First-principles data

compound & space group & functional & V/N [Å^3/atom] & experiment \\
\hline
Br2 Cl2 Ge1 K2 & Pbam, No. 55 & r2SCAN+rVV10 & 30.6 & - \\
Zr4RhAs & I422 & r²SCAN & 19.7 & - \\
Ca1 Ni5 & P6/mmm, No. 191 & r²SCAN & 13.4 & - \\
Co1 Pr1 Si1 & P4/nmm, No. 129 & r²SCAN & 19.5 & - \\
Co1 Fe1 Ni1 Si1 & F-43m, No. 216 & r²SCAN & 11.0 & - \\
CsSnIBr2 & P4/mbm & r2SCAN+rVV10 & 40.0 & - \\
TaNbS2Cl2 & P3m1 & vdW-DF-cx & 19.1 & - \\
hcp Cd & P63/mmc & r²SCAN & 22.0 & volume = 21.59 Å³/atom (diffraction) \\